Calculated properties

At the HSE06 hybrid DFT level, In2PbZrO6 [R3] (on the lattice of Sc2PbZrO6) shows a theoretical VBM–CBM gap of 3.82 eV. At the MS2 level, the Zr-In compound ZrIn3 [I4/mmm] shows a theoretical VBM–CBM gap of 0.00 eV. At the r²SCAN+rVV10 level, AgPd3Cl8 [C2/m] shows a theoretical VBM–CBM gap of 0.20 eV. According to r²SCAN+U+rVV10, TiTaF7 (titanium tantalum fluoride) [I4mm] has a theoretical VBM–CBM gap of 1.02 eV. According to DD-r²SCANH with spin-orbit coupling, RbCu2TaSe4 [Ama2] has a theoretical VBM–CBM gap of 3.03 eV. At the DFT-LDA level, Heusler LiAg2In [Fm-3m] shows a theoretical VBM–CBM gap of 0.00 eV. At the r2SCAN meta-GGA level, AuPTe [Cm] (+1.2% uniaxial strain along [010]) (remark: doubtful: it relaxed to a cell whose proportions differ from the given one's by over 8%) shows a theoretical VBM–CBM gap of 0.00 eV. According to HSE06 hybrid DFT, BaAg2GeS4 [I-42m] has a theoretical VBM–CBM gap of 1.65 eV. Experimentally, it has a band gap of 2.12 eV (tetragonal). At the GW (G₀W₀@HSE06) level, Ag3AsO4 [R3c] (+1% uniaxial strain along [11-20], other dimensions held) shows a theoretical VBM–CBM gap of 1.83 eV. Experimentally, unstrained Ag3AsO4 (P-43n) has a band gap of 1.55 eV (powder, diffuse reflectance). According to GGA-PBEsol, PtNi8 [I4/mmm] (spins ferromagnetic) has a theoretical VBM–CBM gap of 0.00 eV. According to HSE06 hybrid DFT, Cs2HfCl4F2 [C2/m] has a theoretical VBM–CBM gap of 5.71 eV. According to HSE06+D3(BJ), PdF5 [C2/c] has a theoretical VBM–CBM gap of 0.00 eV. According to HSE06 hybrid DFT, AgPuBr4 (silver plutonium bromide) [C2/m] has a theoretical VBM–CBM gap of 2.80 eV. At the GGA-PBEsol level, CdZn3Se4 [R3m] shows a theoretical VBM–CBM gap of 0.78 eV. Measurements on CdZn3Se4 (alloy, F-43m) find a band gap of 2.46 eV (film, 15 K, photoluminescence). At the r2SCAN meta-GGA level, Sc2C (discandium carbide) [P-31m] shows a theoretical VBM–CBM gap of 0.00 eV. At the r²SCAN+U level, Sr6MgW4O18 [P1] shows a theoretical VBM–CBM gap of 1.85 eV. According to HSE06 hybrid DFT, CrHfF6 (chromium hafnium fluoride) [I4/mmm] (ferromagnetic (101) sheets with alternating magnetization) has a theoretical VBM–CBM gap of 4.18 eV. At the GW (G₀W₀@r²SCAN) level, Ba2LaFeO6 (barium lanthanum iron oxide) [Fm-3m] (remark: not the ground state) shows a theoretical VBM–CBM gap of 2.19 eV. At the r2SCAN meta-GGA level, Hf3S4 [Cmmm] shows a theoretical VBM–CBM gap of 0.00 eV. At the HSE06 hybrid DFT level, Gd4B4O11F2 [C2/c] shows a theoretical VBM–CBM gap of 7.09 eV. At the HSE06 hybrid DFT level, Li4PmTb3Te8 [R-3m] (remark: 4f levels left out) shows a theoretical VBM–CBM gap of 1.44 eV. According to HSE06 hybrid DFT, CrVO4 (chromium vanadate) [P2/c] has a theoretical VBM–CBM gap of 2.17 eV. As measured, CrVO4 (orthorhombic CrVO4-type (phase III), Cmcm) has a band gap of 2.62 eV (powder, 300 K, optical absorption). At the HSE06 hybrid DFT level, the Ru-Rh compound Ru5Rh [C2/m] (+2.4% (001) biaxial strain) shows a theoretical VBM–CBM gap of 0.00 eV. At the r²SCAN+rVV10 level, YAsOSe2 [P4/nmm] shows a theoretical VBM–CBM gap of 0.16 eV. At the HSE06 hybrid DFT level, the Zr-Au-Sn compound Zr3Au4Sn4 [I-42m] shows a theoretical VBM–CBM gap of 0.59 eV. At the HSE06 hybrid DFT level, TcNiPdSe6 [P312] shows a theoretical VBM–CBM gap of 0.00 eV. According to HSE06 hybrid DFT, Fe2BiSbO8 [Immm] has a theoretical VBM–CBM gap of 0.42 eV. At the HSE06 hybrid DFT level, C11H7Cl3N2O [P-1] shows a theoretical VBM–CBM gap of 4.31 eV. According to HSE06 hybrid DFT, MgCdCl4 [C2/m] has a theoretical VBM–CBM gap of 5.39 eV. According to DD-PBE0, F [I4/m] (at 0.5 GPa) has a theoretical VBM–CBM gap of 12.69 eV. According to r2SCAN meta-GGA, RuB (ruthenium monoboride) [I41md] has a theoretical VBM–CBM gap of 0.00 eV. At the an optimally tuned hybrid with spin-orbit coupling level, CdIn2Br4 (cadmium indium bromide) [Pbam] shows a theoretical VBM–CBM gap of 3.29 eV.